Calculations on Co5RhAl6 in Cmmm, orthorhombic with r2SCAN (remark: metallic, and in good metals electrons carry most of the heat) yield a ratio of bulk modulus to shear modulus of 1.38, a P-wave velocity VP of 7.27 km s⁻¹, a transverse sound velocity of 4.41 km s⁻¹, a mean acoustic wave velocity of 4.87 km s⁻¹, a θ_Debye of 638 K and a glass limit of κ_lat of 1.7 W/mK. With r2SCAN, we obtain for Rh4PtZn2Sn in P4/mmm, tetragonal a maximum ρλ over the transport axes of 28.4 ×10⁻¹⁶ Ω m². With r²SCAN+U, we obtain for Li2CeLuF8 in I-4, tetragonal an average partial charge on lithium by Bader partitioning of 0.92 e, an average partial charge on cerium by Bader partitioning of 2.36 e, an average partial charge on lutetium by Bader partitioning of 2.38 e and an average partial charge on fluorine by Bader partitioning of -0.82 e. Calculations on the (11-2) MnFeF5 surface in C2/c, monoclinic (2 F termination above F, from the bulk band edges) with HSE06 yield a surface ionisation energy of 7.75 eV. Calculations on CaScHfPt2 in I-4m2, tetragonal with r2SCAN yield a B0 of 106 GPa. With HSE06, we obtain for CaF2-type PtAl2 (-2.4% uniaxial strain parallel to [111]) a lowest zone-center optical phonon frequency (negative if imaginary) of 235.5 1/cm. Calculations on Hf3Nb5Ru4 in I4/mmm, tetragonal (+2% uniaxial strain parallel to [001]) with r2SCAN yield a computed band gap Eg of 0.00 eV. Calculations on Ti2CrIr in P4/mmm, tetragonal with r2SCAN yield an on-site magnetic moment m_Ti of -0.32 Bohr magnetons, an on-site magnetic moment m_Cr of 1.57 Bohr magnetons and an on-site magnetic moment m_Ir of 0.03 Bohr magnetons. Calculations on non-crystalline Hf0.47Ti0.29Lu0.24O1.88 with r²SCAN+rVV10 (remark: a learned potential made the glass; this method failed its lab check; its conductivities tend to be low) yield a κAF at 600 K of 0.988 W/mK. With r²SCAN+rVV10, we obtain for Cs2SnSe3 in C2/m, monoclinic a one-dimensional r.m.s. amplitude of vibration of cesium atoms at 298 K of 0.195 Å, a one-dimensional r.m.s. amplitude of vibration of tin atoms at 298 K of 0.151 Å and a one-dimensional r.m.s. amplitude of vibration of selenium atoms at 298 K of 0.189 Å. With r2SCAN, we obtain for LiHg3 in P63/mmc, hexagonal a shear modulus of 7.3 GPa, a Young's modulus of 20.2 GPa, a Poisson's ratio ν of 0.39, a calculated density of 11.8 g/cm³, a B of 31.2 GPa and an elastic anisotropy (universal index) of 0.08. With r2SCAN, we obtain for CaTa2Ir2 in I4/mmm, tetragonal a calcium electric field gradient (Vzz) of 1.26 ×10²¹ V/m², a calcium electric field gradient (EFG) asymmetry parameter of 0.00, a magnitude of the Ca quadrupole coupling constant of 1.24 MHz, a highest NQR transition frequency for Ca of 0.267 MHz, a tantalum electric field gradient (Vzz) of 24.2 ×10²¹ V/m² and a tantalum electric field gradient (EFG) asymmetry parameter of 0.00. With r²SCAN with HSE06 band edges, we obtain for a missing Al atom in ZnAlON in Pmc21, orthorhombic (host decomposition products as atomic reservoirs) (remark: further charges may be stable) a defect formation energy ΔHD,q (q = +3, EF = EV) of 2.71 eV, a defect formation energy ΔHD,q (q = +2, EF = EV) of 3.86 eV, a defect formation energy ΔHD,q (q = +1, EF = EV) of 4.83 eV, a defect formation energy ΔHD,q (q = 0, EF = EV) of 6.80 eV, a defect formation energy ΔHD,q (q = -1, EF = EV) of 6.86 eV and a defect formation energy ΔHD,q (q = -2, EF = EV) of 8.84 eV. With PBEsol on HSE06 bands, we obtain for free carriers (electrons) in hexagonal InGaO3 in P63/mmc, hexagonal a drift mobility along the a axis at 300 K of 380 cm²/Vs and a 300 K charge-carrier drift mobility parallel to the c-axis of 300 cm²/Vs. With r2SCAN, we obtain for CrN in Cmcm, orthorhombic a cell volume per atom of 8.8 Å³/atom. When CrN (Fm-3m) is measured, the volume is 8.92 Å³/atom (diffraction). With r2SCAN, we obtain for Mg2Ag9Sn in P4/mmm, tetragonal an average partial charge on magnesium by Bader partitioning of 1.57 e, an average partial charge on silver by Bader partitioning of -0.37 e and an average partial charge on tin by Bader partitioning of 0.23 e. Calculations on Hg3Sb2At2 in P-1 with r²SCAN+rVV10 yield a heat of formation of -0.10 eV per atom. Calculations on ferruccite (NaBF4) (structure from r2SCAN relaxation) with RPA yield a cohesive energy per atom of 4.72 eV per atom. Calculations on Hf2ZrTiO8 in P-42m, tetragonal with LDA (remark: doubtful) yield a harmonic average of the effective mass of holes over crystal directions of 2.198 mₑ. With HSEsol, we obtain for Zn3Cd2In2S8 in F222, orthorhombic ((001) biaxial strain, ε = -3.6%) a computed band gap Eg of 2.28 eV. With r2SCAN, we obtain for AlCmO3 in R-3c, rhombohedral (temp. 600 K) a size of cubic forces relative to harmonic forces in per cent for classical thermal motion of 15, a four-phonon scattering as a percentage of all scattering of heat-carrying phonons of 26 and a percentage contribution of tunneling to thermal conductivity of 22. With r²SCAN+rVV10, we obtain for ReSn2S2Se4 in P3m1, trigonal a lowest zone-center optical phonon frequency (negative if imaginary) of 18.08 1/cm. With SevenNet-0 (machine-learned potential), we obtain for a neutral Cu-on-Sn antisite in MgCu9Sn2 in C2/m, monoclinic (36-atom supercell, elemental reference states) a formation energy E_f of 0.17 eV. With r2SCAN, we obtain for TaW4Mo in P21/m, monoclinic a bare Drude plasma energy of 6.60 eV, an unscreened plasma energy (minimum over polarisation directions) of 6.34 eV, a position of the lowest plasmon resonance of 15.54 eV, a LSPR quality factor −ε′/ε″ (λ = 633 nm) of 0.11, a solar absorptivity of the opaque material of 37 % and a visible transmittance T_vis at a film thickness of 10 nm of 20 %. Calculations on substitutional Sb on the Sn site in Al4SnO7 in Pmn21, orthorhombic with r²SCAN with HSE06 band edges (remark: further charges may be stable) yield an emission FWHM at 300 K for hole capture in charge state 0 of 0.79 eV. Calculations on LaAgSn in P63/mmc, hexagonal with r2SCAN yield an average interband ε₂ between 800 and 2500 nm of 24. With r²SCAN+rVV10, we obtain for a cubic carbon(100)/lanthanum oxyfluoride (001) junction a minimum interfacial distance of 1.50 Å. With PBEsol, we obtain for Ti2W4CN5 in P3m1, trigonal a cell volume per atom of 9.9 Å³/atom. With r²SCAN+rVV10, we obtain for non-crystalline Al0.76Zr0.18Si0.06O1.62 (remark: a learned potential made the glass) a vibrational specific heat (harmonic, T = 500 K) of 0.849 J g⁻¹ K⁻¹ and a vibrational specific heat (harmonic, T = 600 K) of 0.892 J g⁻¹ K⁻¹. With r2SCAN, we obtain for Ca2BeSi2O7 in P-421m (at 300 K) a κph of 3.5 W/mK, a kL (no isotope scattering) of 3.5 W/mK, a lattice contribution to the thermal conductivity with 100 nm grains of 2.8 W/mK, a lattice component of thermal diffusivity of 1.5 mm²/s, a heat capacity at constant volume (Cv) of 2.38 MJ/(m³ K) and a heat-capacity-weighted mean anharmonic linewidth relative to frequency (%) of 2.7. With r2SCAN, we obtain for SrNb2O5 in Amm2, orthorhombic a calculated density of 5.40 g/cm³, an E_hull (compound itself excluded from the hull) of 41 meV/atom, a cohesive energy per atom of 6.59 eV per atom and a density of states at the Fermi energy of 0.15 per eV per atom. Calculations on the 119Sn Mössbauer spectrum of Ca8SnGe2 in C2/m with r2SCAN yield a δ(Sn) relative to CaSnO3 or SnO2 of 2.01 mm/s, a quadrupolar splitting for Sn of 1.13 mm/s, a tin electric field gradient (Vzz) of 11.9 ×10²¹ V/m² and a tin electric field gradient (EFG) asymmetry parameter of 0.99.